* cubic GaAs: PET-MAD-S 1.6 (machine-learned potential) average volume per atom 22.8 Å3/atom; vs experiment: volume = 22.59 Å³/atom (diffraction)
* Co(HF2)F [C2/c]: r²SCAN average volume per atom 11.0 Å3/atom
* Rb<sub>2</sub>PtO<sub>2</sub> [Immm, No. 71]: r²SCAN average volume per atom 18.2 Å3/atom
* Mg<sub>2</sub>Mn<sub>3</sub>CrO<sub>8</sub> [P-1, No. 2]: r²SCAN average volume per atom 10.6 Å3/atom